DFT results

Task: estimate the DFT (r2SCAN) result for LiGdAuIn [F-43m].
Answer: volume 20 Å³ per atom

Q: What does DFT-PBEsol give for BaCa4Mg [P4/mmm]?
A: The volume is 40 Å³ per atom.

Q: What does PET-OMat-S (machine-learned potential) give for tetragonal tetrapalladium sulfide (Pd4S) [No. 114] (+3.6% uniaxial strain parallel to [100])?
A: The volume is 15 Å³ per atom.

Experiment gives Ba6BiB3S12 (P21/c) a volume of 25.68 Å³/atom (293 K, diffraction).
Q: What does SCAN give for monoclinic Ba6BiB3S12 [No. 14]?
A: The volume is 26 Å³ per atom.

Q: What does r²SCAN+rVV10 give for monoclinic Rb3Nd2HoTe6 [No. 12]?
A: The volume is 38 Å³ per atom.

Task: estimate the SOGGA result for orthorhombic SrLi2Pd [No. 63].
Answer: volume 23 Å³ per atom

Q: What does MACE-MPA-0 (machine-learned potential) give for LaRh2SiP [I4mm]?
A: The volume is 17 Å³ per atom.

Q: What does DFT (r2SCAN) give for cubic TiMo3 [No. 225]?
A: The volume is 16 Å³ per atom.

Q: What does rev-vdW-DF2 give for triclinic SnTeS4 [No. 1]?
A: The volume is 24 Å³ per atom.

Task: estimate the r²SCAN+rVV10 result for trigonal GeSiTe3 [No. 162].
Answer: volume 29 Å³ per atom

As measured, K3V5O14 (P31m) has a volume of 14.72 Å³/atom (100 K, diffraction).
Task: estimate the r²SCAN+rVV10 result for triclinic potassium pentavanadate (K3V5O14) [No. 2].
Answer: volume 14 Å³ per atom

Task: estimate the hybrid DFT (HSE06) result for tetragonal CuPtB2 [No. 119] (under an applied pressure of 4.5 GPa).
Answer: volume 12 Å³ per atom